First-principles data

Crystal	Space group	System	Theory	Remark	Formation energy [eV per atom]	experimental value
monoclinic Rb3ErSc2S6 (rubidium erbium scandium sulfide)	#12	-	r²SCAN+rVV10	-	-2.07	-
monoclinic TbErO2(O2)	#8	-	r2SCAN meta-GGA	-	-3.28	-
orthorhombic Ag2CdSiSe4	#31	-	DFT (PBEsol)	-	-0.33	-
orthorhombic Co3P4 (cobalt phosphide)	#71	-	DFT (PBEsol)	-	-0.21	-
orthorhombic K3LaO3 (potassium lanthanum oxide)	#74	-	r2SCAN meta-GGA	-	-2.09	-
orthorhombic PtNiGeSi	#31	-	HSE06 hybrid DFT	-	-0.56	-
tetragonal intermetallic TiAgAl2	#99	-	HSE06 hybrid DFT	doubtful: it includes the strain energy of another functional's geometry	-0.10	-
Ti5InGa4	P4/mmm	-	r2SCAN meta-GGA	-	-0.47	-
trigonal Mg2Ti2N (magnesium titanium nitride)	#164	-	r2SCAN meta-GGA	-	-0.83	-
orthorhombic Na2CoGeO4	#31	-	r²SCAN+U	-	-1.81	-
trigonal Pt3Se2 (platinum selenide)	#164	-	r²SCAN+rVV10	-	0.25	-
tetragonal intermetallic NiAl6	#139	no spin	r2SCAN meta-GGA	-	-0.20	-
monoclinic K2LaSbTe3S	#6	-	rVV10	-	-1.12	-
BaNiZn	Pnma	-	r2SCAN meta-GGA	-	-0.07	-
orthorhombic intermetallic Gd2Al	#62	-	r2SCAN meta-GGA	-	-0.30	-
hexagonal intermetallic Ba2CuZn	#194	-	r²SCAN+rVV10	-	-0.10	-
tetragonal intermetallic In3Al	#123	-	r2SCAN meta-GGA	-	0.11	-
rhombohedral Cs2Na2HgP2 (cesium sodium mercury phosphide)	#166	-	PET-OMat-S+D3(BJ) (machine-learned potential)	-	-0.29	-
orthorhombic SrCuZn2F8 (strontium copper zinc fluoride)	#65	-	r²SCAN+U	-	-2.76	-
CsCl-type ScRh	-	-	r2SCAN meta-GGA	-	-1.07	formation enthalpy -189 kJ/mol
orthorhombic intermetallic NaIrIn3	#65	-	r2SCAN meta-GGA	-	-0.25	-
monoclinic Ce2Ru2Al2C (cerium ruthenium aluminum carbide)	#12	-	r2SCAN meta-GGA	doubtful: it includes the strain energy of another functional's geometry	-0.51	-
Zr2Rh3Si	R-3m	-	r2SCAN meta-GGA	-	-0.94	-
monoclinic Na2TiSe3 (sodium titanium selenide)	#12	-	r2SCAN meta-GGA	-	-1.35	-